Simulation summary

[r²SCAN] SrZn2As2 (P-3m1): Frohlich mass (hole) = 0.30 m_e, Frohlich mass (electron) = 0.22 m_e
[r²SCAN-L] CoSn-type PtTl: magnetic moment = 0.00 μB/atom
[r²SCAN+rVV10] a-Al0.66Nb0.27Hf0.07O1.805 (remark: a learned potential made the glass): density = 4.39 g/cm³
[r²SCAN+SOC] Tl2MnSnF6 (R-3): magnetic anisotropy constant = 0.024 MJ/m³, magnetic anisotropy energy = 0.026 meV per magnetic atom
[HSE] Ba3Sr3As2P4 (P-62m): calculated band gap = 1.06 eV
[vdW-DF3-opt1] VB3 (R-3m): density of states within about 0.2 eV of the Fermi level = 0.297 states/eV per atom
[vdW-DF2] Cr3B4 (Immm): lattice constant a = 2.961 Å, lattice constant b = 2.985 Å, lattice constant c = 13.136 Å [expt.: a = 2.949, b = 2.992 Å (powder, X-ray diffraction, on the paper's own axes)]
[r²SCAN] Y2ZnSi (P2_1/m): elastic constant (C46) = 7.1 GPa
[HSE] KCaMnBr5 (C2/c): sizes of the largest moments within atomic spheres (Mn) = 4.43 μB
[DFT-LDA] LiVSe2 (R3m): calculated smallest direct gap = 0.782 eV
[r²SCAN] CuAg8Zn2 (C2/m): volume = 16.2 Å³/atom
[DFT-LDA] SrAg5 (F-43m), at 1.5 GPa: lowest optical phonon at the zone centre (negative if imaginary) = 56.74 cm⁻¹
[r²SCAN+rVV10] Ba2ZnTeS5 (Cmc2_1): density = 4.54 g/cm³
[r²SCAN] Sc3Ni2Ge3 (Cmcm): interband ε2 (0.5 eV) = 54, interband ε2 (0.75 eV) = 37, interband ε2 (1 eV) = 27, interband ε2 (1.25 eV) = 23, interband ε2 (1.5 eV) = 19, interband ε2 (2 eV) = 17
[r²SCAN] RbPdInF6 (C2): hole mass (at 18° from a) = 18 m_e, hole mass (along b) = 37 m_e
[r²SCAN+U and HSE06] Na2CoGeO4 (Pc): largest shear thickness coupling k2 = 23.3 %, largest clamped film e31f = 1.09 C/m², largest harvesting figure = 18.1 GPa